At the r2SCAN+U level, CuNi<sub>3</sub>O<sub>4</sub> in I4/mmm, No. 139 shows a magnetic moment per atom of 0.00 Bohr magnetons per atom. At the r²SCAN level, Fe<sub>3</sub>AlC in R-3m, No. 166 shows a magnetic moment per atom of 0.00 Bohr magnetons per atom. At the r2SCAN+D4 level, HIO in Pnma, No. 62 shows a magnetic moment per atom of 0.00 Bohr magnetons per atom. At the r²SCAN level, TiPd<sub>5</sub> in Cmmm, No. 65 shows a magnetic moment per atom of 0.00 Bohr magnetons per atom. According to r²SCAN, KTaOF<sub>4</sub> in Immm, No. 71 has a magnetic moment per atom of 0.00 Bohr magnetons per atom. At the r²SCAN level, AuMoO2F4 in P-1 shows a magnetic moment per atom of 0.00 Bohr magnetons per atom. At the PBE level, K2Ni3Se4 in Fddd shows a magnetic moment per atom of 0.00 Bohr magnetons per atom. At the PBE level, Li2MnF4 in Pmn21 shows a magnetic moment per atom of 0.00 Bohr magnetons per atom. At the r²SCAN level, Ba<sub>4</sub>CuRuO<sub>8</sub> in C2/m, No. 12 shows a magnetic moment per atom of 0.00 Bohr magnetons per atom. At the r²SCAN level, Li7Mn2Fe7O16 in P1 shows a magnetic moment per atom of 0.16 Bohr magnetons per atom. According to PBE, TiMoBC in Cmcm, No. 63 has a magnetic moment per atom of 0.00 Bohr magnetons per atom. At the r2SCAN+rVV10 level, Na<sub>4</sub>BaAs<sub>2</sub> in R-3m, No. 166 shows a magnetic moment per atom of 0.00 Bohr magnetons per atom. According to HSEsol, Li<sub>2</sub>ZnSiSe<sub>4</sub> in I-4, No. 82 has a magnetic moment per atom of 0.00 Bohr magnetons per atom. According to r²SCAN, Mn<sub>3</sub>RhN antiperovskite has a magnetic moment per atom of 0.00 Bohr magnetons per atom. According to r²SCAN, SnNbS<sub>2</sub> in P6<sub>3</sub>/mmc, No. 194 has a magnetic moment per atom of 0.00 Bohr magnetons per atom. According to r2SCAN+rVV10, CsGaTeSe in C2/m, No. 12 has a magnetic moment per atom of 0.00 Bohr magnetons per atom. According to r2SCAN+rVV10, Ca<sub>11</sub>Te<sub>9</sub>Br<sub>4</sub> in C2/m, No. 12 has a magnetic moment per atom of 0.00 Bohr magnetons per atom. At the r²SCAN level, Y2ReTc3 in P63/mmc shows a magnetic moment per atom of 0.00 Bohr magnetons per atom. At the r²SCAN level, Be4PO2N3 in Cmc21 shows a magnetic moment per atom of 0.00 Bohr magnetons per atom. According to r²SCAN, TaW in Fd-3m, No. 227 has a magnetic moment per atom of 0.00 Bohr magnetons per atom. At the r2SCAN+rVV10 level, BaAl<sub>2</sub>TiO<sub>6</sub> in C2/m, No. 12 shows a magnetic moment per atom of 0.00 Bohr magnetons per atom. At the r²SCAN level, LiV2CrH6 in C2/m shows a magnetic moment per atom of 0.00 Bohr magnetons per atom. At the r2SCAN+rVV10 level, Li<sub>2</sub>ZnGeSe<sub>4</sub> in I-4, No. 82 shows a magnetic moment per atom of 0.00 Bohr magnetons per atom. At the r²SCAN level, KScO<sub>2</sub> in Fd-3m, No. 227 shows a magnetic moment per atom of 0.00 Bohr magnetons per atom. At the r2SCAN+U level, CaMoO3(SeO3) in P3 shows a magnetic moment per atom of 0.00 Bohr magnetons per atom. According to vdW-DF-cx, Tl2Sn2Te3 in R-3m has a magnetic moment per atom of 0.00 Bohr magnetons per atom. According to r²SCAN, W3Mn3C in P4/mmm has a magnetic moment per atom of 0.79 Bohr magnetons per atom. At the PBE level, ScTaN<sub>2</sub> in P6<sub>3</sub>/mmc, No. 194 shows a magnetic moment per atom of 0.00 Bohr magnetons per atom. Experiment gives LiCoPO4 (olivine, orthorhombic, Pnma) a saturation moment per atom of 0.5143 μB (along b, pulsed-field magnetization). At the r2SCAN+U level, LiCoPO<sub>4</sub> (lithium cobalt phosphate) in Cc, No. 9 shows a magnetic moment per atom of 0.00 Bohr magnetons per atom. According to r²SCAN, K<sub>3</sub>FeTe<sub>2</sub>O<sub>9</sub> in P-1, No. 2 (remark: the magnetic order is undecided) has a magnetic moment per atom of 0.00 Bohr magnetons per atom. According to r2SCAN+rVV10, SiC (silicon carbide) in P6<sub>3</sub>/mmc, No. 194 has a magnetic moment per atom of 0.00 Bohr magnetons per atom. At the r²SCAN level, clinosafflorite (cobalt diarsenide) shows a magnetic moment per atom of 0.00 Bohr magnetons per atom.